First-principles data

When RbLiNpCl₅ (rubidium lithium neptunium chloride) (C2/c, No. 15) is calculated with r2SCAN+rVV10 shifted to the HSE06 gap, the absorption threshold for vertical transitions at α = 1 μm⁻¹ is 4.65 eV, the calculated onset–gap separation (E_onset − E_gap) is 0.79 eV, the absorption threshold for vertical transitions at α = 10 μm⁻¹ is 5.22 eV, the α at 589 nm (direct transitions only) is 0.00 per μm and the maximum theoretical PV efficiency for a 0.5-micrometer-thick absorber (direct absorption only) is 0.0 %. We ran r²SCAN on intermetallic Ta₄CoZn (P4/mcc, No. 124) and found that its bulk elastic modulus is 208 GPa. When a N-on-O substitution (N_{O}) in ordered Mg₀.₁₂₅Cd₀.₈₇₅O (P3m1, No. 156) (1b position, fractional coordinates 1/3, 2/3, 0.89) is calculated with r2SCAN with HSE06 band edges, the N_unpaired (q = +1) is 2 and the N_unpaired (q = 0) is 1. We ran r2SCAN+rVV10 on C₁₂H₁₈MoN₆O₃ (R3̄, No. 148) and found that its electron effective mass in the ab plane is 17 m0 and its electron effective mass along the c axis is 10 m0. When Cu1 Mn1 S4 Sb1 (Imma, No. 74) (300 K) is calculated with r²SCAN (remark: metallic, and in good metals electrons carry most of the heat; the lattice part leaves out scattering by electrons, so may be too high), the κph is 3.9 W m-1 K-1, the isotopically pure lattice thermal conductivity is 3.9 W m-1 K-1, the lattice thermal conductivity at a grain size of 100 nm is 2.2 W m-1 K-1, the phonon thermal diffusivity Dph is 2.0 mm²/s, the volumetric specific heat at constant volume is 1.95 MJ/(m³ K) and the anharmonic phonon linewidth as a percentage of phonon frequency (weighted by heat capacity) is 3.6. We ran r2SCAN+U on TlCdMoF₆ (thallium cadmium molybdenum fluoride) (P3̄1c, No. 163) and found that its magnetization is 0.21 T. When SrCa₂PbSe₄ (strontium calcium lead selenide) (P2/m, No. 10) is calculated with PBEsol, the harmonic average of the effective mass of holes over crystal directions is 0.690 m0, the Hill shear modulus is 30.11 GPa, the Hill Young's modulus EH is 75.37 GPa, the maximum phonon frequency at Γ (simulation cell) is 212.3 cm⁻¹, the νH is 0.252 and the longitudinal wave velocity of the polycrystalline aggregate is 4.154 km/s. We ran TM on SrMgAg2In2 (P-3m1) (-0.5% biaxial strain in the (0001) plane) and found that its average volume per atom is 24 Å³/atom. We ran r2SCAN+rVV10 shifted to the HSE06 gap on Na2 Po2 Zn1 (Ibam, No. 72) and found that its n(0) is 2.73, its optical dielectric constant is 7.44, its RI at 589 nm is 3.21, its birefringence Δn at long wavelengths is 0.132, its birefringence at 589 nm is 0.181 and its absorption threshold for vertical transitions at α = 1 μm⁻¹ is 1.64 eV. When C1 O1 Se1 (R3m, No. 160) (same cell size and shape as COS) is calculated with G0W0+BSE, the binding energy E_bind of the lowest momentum-direct exciton is 3.294 eV, the energy of the first bright exciton is 6.705 eV and the 589 nm refractive index with excitonic contributions included is 1.688. When rutile MoO2 (P42/mnm) is calculated with r2SCAN+U, the total magnetic moment per atom is 0.7 Bohr magnetons per atom. We ran r²SCAN on hafnon (HfSiO₄) and found that its average volume per atom is 11 Å³/atom. In experiments on it, the volume is 10.73 Å³/atom (diffraction). We ran r²SCAN on YbMn₂Ge₂ (ytterbium manganese germanide) (I4/mmm, No. 139) and found that its Yb 5d orbital occupancy per atom is 1.9, its occupied Yb 5d band center relative to the Fermi level is -4.18 eV, its Yb 4f orbital occupancy per atom is 13.7, its occupied Yb 4f band center relative to the Fermi level is -0.34 eV, its Mn 3d orbital occupancy per atom is 5.6 and its occupied Mn 3d band center relative to the Fermi level is -3.19 eV. We ran rev-vdW-DF2 on NaHfS2 (P63/mmc) and found that its average volume per atom is 19 Å³/atom. When BaPdNpS₃ (barium palladium neptunium sulfide) (P2₁/m, No. 11) is calculated with r²SCAN, the absolute value of the spin moment μS at the Np site (SOC included) is 3.13 μ_B. When La3Y3Au4 (Amm2) is calculated with r²SCAN (remark: elastically unstable), the C44 is -1.2 GPa, the C55 is 20.1 GPa and the C66 is 24.9 GPa. When In₂Te₅(I) is calculated with LDA (remark: doubtful: it includes the strain energy of another functional's geometry), the formation energy is -0.2 eV atom⁻¹. In experiments on In2Te5 (phase not stated), the formation enthalpy is -175.3 kJ/mol, or -0.2596 eV/atom (298.15 K). We ran r²SCAN on SrAu₄Ga₈Si (strontium gold gallium silicide) (P4mm, No. 99) and found that its average volume per atom is 19 Å³/atom. When Ca₂Pt₆B (calcium platinum boride) (Fm3̄m, No. 225) is calculated with r²SCAN, the formation energy is -0.8 eV atom⁻¹. When LiTlInI₃ (lithium thallium indium iodide) (P2₁/m, No. 11) is calculated with r2SCAN+rVV10, the formation energy is -0.8 eV atom⁻¹. When intermetallic BaMg₆Ga₄ (P6̄m2, No. 187) is calculated with r²SCAN, the intraband plasma frequency is 3.62 eV, the Fermi velocity vF (rms) is 6.50 ×10⁵ m/s, the resistivity–mean free path product (ρλ) is 25.2 ×10⁻¹⁶ Ω m², the lowest free-carrier plasma energy is 3.35 eV, the highest plasma frequency ωp in any direction is 4.10 eV and the ρ0λ along the best axis is 19.9 ×10⁻¹⁶ Ω m². We ran GW (G0W0@PBEsol) on B2 NiMn (Pm3̄m, No. 221) and found that its calculated E_gap is 0.0 eV. As measured, NiMn (L1_0, P4/mmm) has a band gap of 0 eV (a metal, no gap). We ran r2SCAN+rVV10 on Al2AsSe4 (P4/nnc) and found that its formation energy is -0.7 eV atom⁻¹. When intermetallic Ti₅CuGa₃ (P6₃/mcm, No. 193) is calculated with r²SCAN, the elastic shear modulus is 77.3 GPa, the elastic modulus is 192 GPa, the Poisson's ratio (μ) is 0.24, the density ρ is 6.07 g cm⁻³, the bulk modulus is 124 GPa and the universal anisotropy index (5G_V/GR + KV/KR − 6) is 0.21. We ran r2SCAN+rVV10 on Ti (0001) on top of C (0001) (graphite structure) (remark: this method failed its lab check) and found that its interfacial work of separation is 2.14 J/m², its adhesion energy Wad (capped at twice the metal's surface energy) is 2.14 J/m² and its contact angle (CA) is 96 °. In the lab, Ti on C (graphite) shows a work of adhesion of 2.92 J/m² (2073 K, liquid metal, contact angle). We ran HSE06 on Ag3 N1 O3 Se1 (R3c, No. 161) and found that its total magnetic moment per atom is 0.0 Bohr magnetons per atom. When a randomly mixed alloy of GaSe₀.₁₀₄S₀.₈₉₆ (P6₃/mmc, No. 194) is calculated with HSE06, the Ec(K) − E_VBM is 2.48 eV. When C₁₅H₂₃NO₅ (P1, No. 1) is calculated with r2SCAN+rVV10, the electron mass parallel to the a-axis is 1.7 m0 and the effective electron mass along a direction 8° from [010] is 27 m0. When Mn3CrO8 (P63mc) is calculated with r2SCAN+U, the energy above the convex hull is 63 meV per atom and the density ρ is 4.71 g cm⁻³. When H1 I2 K1 (I4/mcm, No. 140) is calculated with HSE06+BSE, the binding energy E_bind of the lowest momentum-direct exciton is 0.626 eV, the energy of the first bright exciton is 4.188 eV and the 589 nm refractive index with excitonic contributions included is 2.152. We ran r²SCAN on the (3 1 1) face of HgCdIn₄Se₈ (mercury cadmium indium selenide) (F4̄3m, No. 216) and found that its surface energy σ is 0.4 J/m². We ran r2SCAN+rVV10 on C₃H₆Cl₄N₃O₂P₃ (Cmc2₁, No. 36) and found that its calculated smallest valence-to-conduction band separation at the same k-point is 4.70 eV.